First-principles data

formula & space group & case & theory & average volume per atom [A^3/atom] & measured \\
\hline
orthorhombic LaRu$_{2}$AlC & Cmcm, no. 63 & - & DFT-r2SCAN & 16.8 & - \\
tetragonal MgGaF$_{3}$ & P4mm, no. 99 & - & DFT-r2SCAN & 12.7 & - \\
monoclinic InGa$_{3}$Sb$_{4}$Se$_{4}$ & Cm, no. 8 & - & DFT (LDA) & 28.9 & - \\
mullite-type Al$_{8}$O$_{5}$(BO$_{4}$)(BO$_{3}$)$_{3}$ & - & - & DFT-r2SCAN & 10.2 & volume = 10.30 Å³/atom (293 K, diffraction) \\
hexagonal Pb$_{5}$Se$_{4}$Te & P$\bar{6}$m2, no. 187 & - & GFN1-xTB (tight binding) & 33.7 & - \\
monoclinic PdPt$_{4}$ & C2/m, no. 12 & - & DFT-r2SCAN & 15.2 & - \\
lead-tin yellow type I (Pb$_{2}$SnO$_{4}$) & P4$_{2}$/mbc, no. 135 & - & DFT-r2SCAN & 17.6 & - \\
cubic Ba$_{2}$TlTaO$_{6}$ & Fm$\bar{3}$m, no. 225 & - & DFT-HSE06 & 14.9 & - \\
hexagonal Ir$_{2}$Ge$_{3}$ & P6$_{3}$/mmc, no. 194 & - & DFT-r2SCAN & 16.8 & - \\
tetragonal Sc$_{4}$Pt$_{5}$Ag & P4/mmm, no. 123 & - & DFT-r2SCAN & 17.3 & - \\
tetragonal K$_{3}$InF$_{6}$ & I4/m, no. 87 & - & PET-MAD-S 1.6+D3(BJ) (machine-learned potential) & 17.5 & K3InF6 (Fd-3): volume = 17.36 Å³/atom (diffraction) \\
trigonal Co$_{2}$Pt$_{3}$Ni & P$\bar{3}$m1, no. 164 & - & EAM (force field) & 12.9 & - \\
monoclinic Ca$_{2}$WAl & P2/m, no. 10 & - & DFT-r2SCAN & 30.1 & - \\
orthorhombic CaZnHf$_{2}$N$_{4}$ & Cmcm, no. 63 & - & DFT-r2SCAN & 12.5 & - \\
beta-SiBr$_{4}$ & - & - & r2SCAN+rVV10 & 32.8 & volume = 33.91 Å³/atom (147 K, diffraction) \\
orthorhombic Ti$_{6}$Ir$_{5}$Cu & Immm, no. 71 & - & DFT-r2SCAN & 14.8 & - \\
hexagonal BaIrO$_{3}$ & P6$_{3}$/mmc, no. 194 & - & PET-OMAD-S (machine-learned potential) & 14.3 & BaIrO3 (Pm-3m): volume = 13.79 Å³/atom (diffraction) \\
rhombohedral Ba$_{4}$Tc$_{3}$O$_{12}$ & R$\bar{3}$m, no. 166 & - & DFT-r2SCAN & 13.7 & - \\
orthorhombic Nb$_{2}$Fe$_{3}$Pt$_{3}$ & Pmmm, no. 47 & - & DFT-PBEsol & 13.8 & - \\
Sc7Si2Te2 & Imm2 & - & DFT-r2SCAN & 22.2 & - \\
K2EuNb6F18 & R-3 & - & DFT-r2SCAN & 15.0 & - \\
tetragonal CdZn$_{3}$O$_{4}$ & P$\bar{4}$m2, no. 115 & uniaxial strain ε = -1% along [001] & DFT-HSE06 & 12.9 & - \\
tetragonal CuGaGeP$_{3}$ & I$\bar{4}$2d, no. 122 & - & r2SCAN+rVV10 & 19.0 & - \\
monoclinic BaCaNi & P2$_{1}$/m, no. 11 & uniaxial strain ε = -1% along [100] & r2SCAN+rVV10 & 34.3 & - \\